crystal  symmetry  measured  functional  formation energy per atom [eV atom⁻¹]
KTlSnTe₂  C2/m  -  r²SCAN+rVV10  -0.5
Cs₃KZn₂Sn₂  Pm  -  DFT-r2SCAN  -0.2
RaSrZrSnO₆  F4̄3m  -  DFT-r2SCAN  -3.0
Mo₅NiP₂  P4̄  -  r²SCAN+rVV10  -0.4
LaTiSb3  Pbcm  -  r²SCAN+rVV10  -0.9
SnZnSe2  I-42d  -  optB86b-vdW  -0.4
YSc3C2Te2  P3m1  -  DFT-r2SCAN  -1.1
BiAlO3  R3m  -  DFT-r2SCAN  -2.3
BeCdSi₂As₄  I4̄2m  -  DFT-HSE06  -0.2
cubic antiperovskite Li₃SH  -  -  PET-OMat-S (machine-learned potential)  -0.9
Mg₉ZnGa₂  P4/mmm  -  DFT-r2SCAN  -0.1
V₃Al₇  C2/m  -  DFT-r2SCAN  -0.3
Li₂NbS₃  P1̄  -  DFT-r2SCAN  -1.4
(ClF₂)(PF₆)  Pcca  (ClF2)(PF6) (phase not stated): formation enthalpy -436.7 kcal/mol (298 K)  r²SCAN+rVV10  -2.0
Sr₂MgP₂  Cmc2₁  -  r²SCAN+rVV10  -1.2
CdZnSeS  R3m  -  HSE06+D3  -0.7
Lu₂ZnPtO₆  C2/m  -  DFT-PBEsol  -2.2
Rb₂ZrCl₄Br₂  C2/m  -  r²SCAN+SOC  -2.2
Nb14MoPt  P4/mmm  -  DFT-r2SCAN  -0.1
Y₆CoZn  I4/mmm  -  DFT-r2SCAN  -0.1
Li₂SrSe₂  P3̄m1  -  WC  -1.7
Y₆C₃Te  P2₁/m  -  DFT-r2SCAN  -0.6
Pd₂PtGe₄  C2/m  -  DFT-r2SCAN  -0.3
MgHgCd₂Te₄  R3m  -  MACE-MPA-0+D3(BJ) (machine-learned potential)  -0.4
KNa₂LaI₆  R3  -  PET-MAD-S 1.6 (machine-learned potential)  -1.8
Rb5InS4  P21/m  -  r²SCAN+rVV10  -1.2
Y₃Pt₄Ge₁₃  R3c  -  DFT-r2SCAN  -0.5
CsLiUSe3  Cmcm  -  r²SCAN+rVV10  -1.6
BaS₉  P1  -  DFT-r2SCAN  -0.5
Ca₂Ag₂In  Immm  -  DFT-r2SCAN  -0.4
Pt12InSb3  Fmm2  -  DFT-r2SCAN  -0.3
MgCu2  Fd-3m  formation enthalpy -33.55 kJ/mol (calorimetry)  BLYP  -0.2